Calculated properties

huebnerite MnO4W by RPBE → ε∞ 6.44 [expt.: electronic permittivity 5.48 (monoclinic wolframite-type, single crystal, along b, 10 K, polarized infrared reflectivity)]